Task: estimate the PBEsol result for BaIn6Pt2Zn3 (space group P6/mmm, no. 191).
Answer: ρ(300 K) 23.2 uOhm cm

Q: What does r2SCAN give for AlCWZr (space group P-6m2, no. 187)?
A: The ρ(300 K) is 82.6 uOhm cm.

Task: estimate the r2SCAN result for AlB2-type ScB2 (space group P6/mmm) (+0.75% shear strain between [11-20] and [1-100]).
Answer: ρ(300 K) 8.7 uOhm cm
When unstrained ScB2 (P6/mmm) is measured, the resistivity is 55 μΩ cm (293 K, approximate, read from a figure).

Q: What does PBEsol give for PTe2Zr2 (space group P-3m1, no. 164)?
A: The ρ(300 K) is 50.4 uOhm cm.

Task: estimate the PBEsol result for Re2TaTi (space group P4mm, no. 99).
Answer: ρ(300 K) 8.8 uOhm cm

Task: estimate the r2SCAN result for LaZnGa3 (space group I-4m2).
Answer: ρ(300 K) 31.1 uOhm cm

Task: estimate the PBEsol result for Mo (space group Im-3m) (at 2.5 GPa).
Answer: ρ(300 K) 5.1 uOhm cm
As measured, Mo (Im-3m) at ambient pressure has a resistivity of 5.17 μΩ cm (273 K).

Task: estimate the r2SCAN result for hexagonal niobium diboride.
Answer: ρ(300 K) 9.8 uOhm cm
Measurements on it find a resistivity of 12 μΩ cm (295 K, handbook value).

Task: estimate the PBEsol result for NbW (space group Cmme).
Answer: ρ(300 K) 6.8 uOhm cm

Task: estimate the r2SCAN result for Cu2La (space group P6/mmm, no. 191) (2.5 GPa).
Answer: ρ(300 K) 19.1 uOhm cm

Task: estimate the PBEsol result for Ca3Cd4 (space group I4/mmm).
Answer: ρ(300 K) 15.5 uOhm cm

Task: estimate the PBEsol result for YB6 (yttrium hexaboride) (space group Pm-3m, no. 221) (2.5 GPa) (remark: doubtful).
Answer: ρ(300 K) 69.5 uOhm cm
When YB6 (Pm-3m) at ambient pressure is measured, the resistivity is 38.7 μΩ cm (ceramic, 298 K, sintered).

Task: estimate the r2SCAN result for AuCu3-type In3Sc (space group Pm-3m, no. 221).
Answer: ρ(300 K) 15.7 uOhm cm

Task: estimate the r2SCAN result for AlCMo2 (space group P-6m2, no. 187) (at the lattice parameters of Mo2CSi).
Answer: ρ(300 K) 34.9 uOhm cm

Q: What does r2SCAN give for body-centered cubic potassium?
A: The ρ(300 K) is 3.4 uOhm cm.
Experimentally, K (Im-3m) has a resistivity of 7.19 μΩ cm (bcc, 295 K).

Task: estimate the PBEsol result for rock-salt NbC (space group Fm-3m) (-0.8% biaxial strain in the (001) plane).
Answer: ρ(300 K) 16.8 uOhm cm
Measurements on unstrained NbC (cubic, Fm-3m) find a resistivity of 51 μΩ cm.

Task: estimate the r2SCAN result for CaIrSi3 (space group I4mm, no. 107).
Answer: ρ(300 K) 33.2 uOhm cm

Task: estimate the PBEsol result for ZrS (zirconium monosulfide) (space group P4/nmm, no. 129).
Answer: ρ(300 K) 39.6 uOhm cm

Q: What does r2SCAN give for CdSiSr (space group P-6m2, no. 187)?
A: The ρ(300 K) is 73.1 uOhm cm.

Q: What does r2SCAN give for AlHTi3 (space group Pm-3m, no. 221)?
A: The ρ(300 K) is 74.6 uOhm cm.

Task: estimate the r2SCAN result for B2CIr2Th (space group I4/mmm, no. 139).
Answer: ρ(300 K) 17.4 uOhm cm

Task: estimate the PBEsol result for fcc hafnium.
Answer: ρ(300 K) 28.0 uOhm cm
Experiment gives Hf (hcp, P63/mmc) a resistivity of 32 μΩ cm.

Q: What does PBEsol give for α-titanium (9 GPa)?
A: The ρ(300 K) is 45.8 uOhm cm.
Measurements on Ti (P63/mmc) at ambient pressure find a resistivity of 42 μΩ cm (293 K, handbook value).

Task: estimate the PBEsol result for CsCl-type LiAg (space group Pm-3m).
Answer: ρ(300 K) 7.4 uOhm cm

Task: estimate the PBEsol result for epsilon-titanium hydride.
Answer: ρ(300 K) 23.9 uOhm cm
Measurements on TiH2 (Fm-3m) find a resistivity of 71 μΩ cm (polycrystal, 298 K, AC impedance at 10 Hz).

Task: estimate the PBEsol result for Al2RhRu (space group Fm-3m, no. 225).
Answer: ρ(300 K) 2.8 uOhm cm

Q: What does PBEsol give for ordered W0.25Mo0.75 (space group P2/m, no. 10)?
A: The ρ(300 K) is 5.4 uOhm cm.

Task: estimate the PBEsol result for B2 RuSc (space group Pm-3m, no. 221).
Answer: ρ(300 K) 7.8 uOhm cm

Task: estimate the r2SCAN result for Ir3Pt (space group P-6m2, no. 187).
Answer: ρ(300 K) 18.4 uOhm cm

Task: estimate the PBEsol result for γ-titanium aluminide.
Answer: ρ(300 K) 19.3 uOhm cm
Measurements on TiAl (phase not stated) find a resistivity of 48.5 μΩ cm (fused sample).

Q: What does r2SCAN give for fcc iridium (space group Fm-3m, no. 225) (biaxially strained by +3% in the (001) plane)?
A: The ρ(300 K) is 6.3 uOhm cm.
When unstrained Ir (Fm-3m) is measured, the resistivity is 5.3 μΩ cm (298 K, near room temperature).

Task: estimate the r2SCAN result for HfMoCO (space group P3m1).
Answer: ρ(300 K) 76.5 uOhm cm